{"formula": "Ca2FeCuSO3 (P4/nmm)", "source": "experimental", "magnetic order": "antiferromagnetic"}
{"formula": "CaCr2O4 (Pnma, in an incommensurate helical pattern)", "source": "experimental", "magnetic order": "antiferromagnetic"}
{"formula": "MnSe (P63mc, down to 2 K, by SQUID magnetometry, on a superlattice of 50 nm MnSe and 10 nm CdSe layers)", "source": "experimental", "magnetic order": "antiferromagnetic"}
{"formula": "EuPtIn (Pnma)", "source": "experimental", "magnetic order": "antiferromagnetic"}
{"formula": "Co2InU2 (P4/mbm)", "source": "experimental", "magnetic order": "none"}
{"formula": "CaFe3O5 (Cmcm, with ferromagnetic Fe trimers alternating along the 3.0 Å axis, at 5.5 K, by neutron diffraction, on a powder)", "source": "experimental", "magnetic order": "antiferromagnetic"}